When Mg3Sb2 in P-3m1 (at 2 GPa) is calculated with PET-OMAD-S (machine-learned potential), the standard entropy at 298.15 K is 178.50 J/(mol K). Experiment gives Mg3Sb2 (hexagonal, P-3m1) at ambient pressure a standard entropy of 136.6 J/(mol K) (298 K).
We ran PET-OMAD-S (machine-learned potential) on delta-WN and found that its standard entropy at 298.15 K is 46.06 J/(mol K).
We ran PBEsol on zinc-blende BN (at 20 GPa) and found that its direction-averaged CLTE at 300 K is 1.210 ppm/K, its average Grüneisen parameter at 300 K is 0.749, its Cp(300 K) is 14.990 J/(mol K) and its standard entropy at 298.15 K is 6.146 J/(mol K). In experiments on BN (cubic (β), F-43m) at ambient pressure, the heat capacity is 16.6 J/(mol K). In experiments on BN (cubic, F-43m) at ambient pressure, the linear thermal expansion coefficient is 3.5 10⁻⁶/K. In experiments on BN (α, hexagonal, P63/mmc) at ambient pressure, the standard entropy is 15 J/(mol K).
When InGaN2 in R3m is calculated with PBEsol, the standard entropy at 298.15 K is 79.08 J/(mol K).
We ran PET-OMAD-S (machine-learned potential) on matlockite (PbFCl) and found that its lowest ω_opt(Γ) (< 0 if imaginary) is 45.32 cm^-1, its direction-averaged CLTE at 300 K is 31.66 ppm/K, its linear thermal expansion coefficient perpendicular to the c axis at 300 K is 33.51 ppm/K, its linear thermal expansion coefficient parallel to the c axis at 300 K is 27.97 ppm/K, its average Grüneisen parameter at 300 K is 2.554 and its Cp(300 K) is 76.86 J/(mol K).
We ran r2SCAN, harmonic, at constant volume on CsCl-type LiPd in Pm-3m and found that its molar heat capacity at constant volume at 298 K (harmonic, r²SCAN) is 43.2 J/(mol K).
We ran PBEsol on rock-salt LaSe in Fm-3m and found that its direction-averaged CLTE at 300 K is 10.31 ppm/K, its average Grüneisen parameter at 300 K is 1.619, its Cp(300 K) is 49.78 J/(mol K) and its standard entropy at 298.15 K is 80.18 J/(mol K). When it is measured, the heat capacity is 11.757 cal/(mol K) (298 K) and the standard entropy is 19.4 cal/(mol K) (298 K).
When ZrSnS4 in I-4 is calculated with PBEsol, the lowest ω_opt(Γ) (< 0 if imaginary) is 59.11 cm^-1, the mean electronic dielectric constant ε∞ is 6.138, the direction-averaged CLTE at 300 K is 24.36 ppm/K, the average Grüneisen parameter at 300 K is 0.439, the Cp(300 K) is 136.98 J/(mol K) and the standard entropy at 298.15 K is 216.96 J/(mol K).
When chalcopyrite CuGaTe2 in I-42d is calculated with PBEsol, the lowest ω_opt(Γ) (< 0 if imaginary) is 54.98 cm^-1, the direction-averaged CLTE at 300 K is 8.183 ppm/K, the average Grüneisen parameter at 300 K is 0.917, the Cp(300 K) is 96.48 J/(mol K) and the standard entropy at 298.15 K is 161.04 J/(mol K). Measurements on it find a linear thermal expansion coefficient of 6.9 10⁻⁶/K (chalcopyrite, 300 K).
We ran PET-OMAD-S (machine-learned potential) on fcc Au (at 1.5 GPa) and found that its direction-averaged CLTE at 300 K is 15.99 ppm/K, its average Grüneisen parameter at 300 K is 3.328, its Cp(300 K) is 25.68 J/(mol K) and its standard entropy at 298.15 K is 47.73 J/(mol K). In experiments on Au (Fm-3m) at ambient pressure, the linear thermal expansion coefficient is 14.2 10⁻⁶/K (at STP), the heat capacity is 6.17 cal/(mol K) and the standard entropy is 47.4 J/(mol K) (298.15 K, evaluated compilation). In experiments on Au (fcc, Fm-3m) at ambient pressure, the Grüneisen parameter is 2.9 (from thermal expansion, bulk modulus and heat capacity).
When B1 ZnO is calculated with PET-OMAD-S (machine-learned potential), the direction-averaged CLTE at 300 K is 18.08 ppm/K, the average Grüneisen parameter at 300 K is 2.602, the Cp(300 K) is 45.06 J/(mol K) and the standard entropy at 298.15 K is 48.34 J/(mol K). In the lab, ZnO (Fm-3m) shows a linear thermal expansion coefficient of 15.9 10⁻⁶/K (nanostructure, 298 K, X-ray powder diffraction). In the lab, ZnO (P63mc) shows a Grüneisen parameter of 0.64 (298 K). In the lab, ZnO (zincite, P63mc) shows a heat capacity of 40.25 J/(mol K) (298 K) and a standard entropy of 43.64 J/(mol K) (298 K).
When L21 YAg2In is calculated with PBEsol, the lowest ω_opt(Γ) (< 0 if imaginary) is 91.78 cm^-1, the direction-averaged CLTE at 300 K is 16.24 ppm/K, the average Grüneisen parameter at 300 K is 2.180, the Cp(300 K) is 101.48 J/(mol K) and the standard entropy at 298.15 K is 180.40 J/(mol K).
We ran PBE on diamond (C) and found that its direction-averaged CLTE at 300 K is 1.100 ppm/K, its average Grüneisen parameter at 300 K is 0.770, its Cp(300 K) is 6.411 J/(mol K) and its standard entropy at 298.15 K is 2.437 J/(mol K). Experiment gives it a linear thermal expansion coefficient of 1 10⁻⁶/K (diamond, 298 K), a Grüneisen parameter of 1.1 (diamond, derived from expansion, compressibility and heat capacity), a heat capacity of 6.06 J/(mol K) (diamond, 298 K) and a standard entropy of 2.44 J/(mol K) (diamond, 298 K, third-law calorimetry).
When NiRuSb2 in P21/m (element: Sb) is calculated with r2SCAN+rVV10, harmonic, the upper-to-lower edge frequency ratio of the lowest phonon band gap (r2SCAN, 1 if no gap) is 1, the vibrational zero-point energy at the r²SCAN level is 28.9 meV per atom, the r2SCAN vibrational entropy at 298 K is 138.0 J/(mol K), the r2SCAN Sb-projected mean phonon frequency ⟨ω⟩ is 145 cm^-1, the average force constant of the Sb atoms from the r2SCAN meta-GGA is 169 N/m and the square root of the one-axis MSD of antimony atoms at 0 K calculated with the r²SCAN functional is 0.0334 angstrom.
When KAuS2 in P4/mbm (element: K) is calculated with PBEsol, harmonic, at constant volume, the vibrational heat capacity at 298 K from PBEsol harmonic phonon calculations is 92.4 J/(mol K).
We ran PET-OMAD-S (machine-learned potential) on Mg2TeSe in Cm and found that its direction-averaged CLTE at 300 K is 3.431 ppm/K, its average Grüneisen parameter at 300 K is 0.304, its Cp(300 K) is 93.32 J/(mol K) and its standard entropy at 298.15 K is 147.16 J/(mol K).